Simulation summary

AlTaNb2W4 (C2/m, #12) by GGA-PBEsol -> atomic volume 16 Å3/atom
CaAg2In (Fm-3m), at 4.5 GPa by rSCAN -> atomic volume 20 Å3/atom
YZn4Ag (F-43m, #216) by GGA-PBEsol -> atomic volume 17 Å3/atom
Ho3Ni6Al2 (Im-3m, #229) by r²SCAN -> atomic volume 16 Å3/atom; vs experimental value: volume 15.96 Å³/atom (diffraction)
Sr2HfZn (P4/nmm) by r²SCAN -> atomic volume 36 Å3/atom
Sc3CuAl3Sn2 (P-62m, #189) by r²SCAN -> atomic volume 19 Å3/atom
TaTe4I (P-1) by rev-vdW-DF2 -> atomic volume 32 Å3/atom
Ba2ReH7 (Cm, #8), biaxial ε∥ = -1.6%, (001) plane by r²SCAN -> atomic volume 14 Å3/atom
YAgO2 (C2/m, #12) by r2SCAN+D3(BJ)-ATM -> atomic volume 16 Å3/atom
Rb2Hg3Pb2S8 (P-1, #2) by PET-MAD-S 1.6 (machine-learned potential) -> atomic volume 30 Å3/atom
Np2Tc3Ge4 (P21/c, #14) by r²SCAN -> atomic volume 18 Å3/atom
chromium trifluoride (CrF3) (R-3c, #167) by r2SCAN-L -> atomic volume 12 Å3/atom
Li5Zn4 (P-3m1, #164) by r²SCAN -> atomic volume 15 Å3/atom
CrIr3 (P63/mmc, #194), [0001] axis strained uniaxially by +2.25% by SevenNet-l3i5 (machine-learned potential) -> atomic volume 14 Å3/atom
Be2PN3 (Cmc21, #36) by r²SCAN -> atomic volume 8 Å3/atom
SbSeCl (Pm, #6) by PET-OMAD-S+D3(BJ) (machine-learned potential) -> atomic volume 27 Å3/atom
YAB (YAl3B4O12), external pressure of 4 GPa by HSE -> atomic volume 9 Å3/atom; vs experimental value: YAl3B4O12 (R32) at ambient pressure: volume 9.02 Å³/atom (diffraction)
Na2BePbP2 (P3m1, #156) by N12 -> atomic volume 21 Å3/atom
Hf3Co2Ti2Si5 (Pmm2, #25) by r²SCAN -> atomic volume 17 Å3/atom
tungsten monocarbide (WC) (P63/mmc, #194) by BEEF-vdW -> atomic volume 11 Å3/atom; vs experimental value: WC (P-6m2): volume 10.38 Å³/atom (300 K, diffraction)
W2TiMoSi4 (Pm) by r²SCAN -> atomic volume 14 Å3/atom
Sn4SbAsTe2 (P2/m, #10) by r2SCAN+rVV10 -> atomic volume 28 Å3/atom
ordered Sr0.5Ca0.5Cu (Amm2, #38) by r²SCAN -> atomic volume 26 Å3/atom
YInTe3 (R3m, #160) by r²SCAN -> atomic volume 36 Å3/atom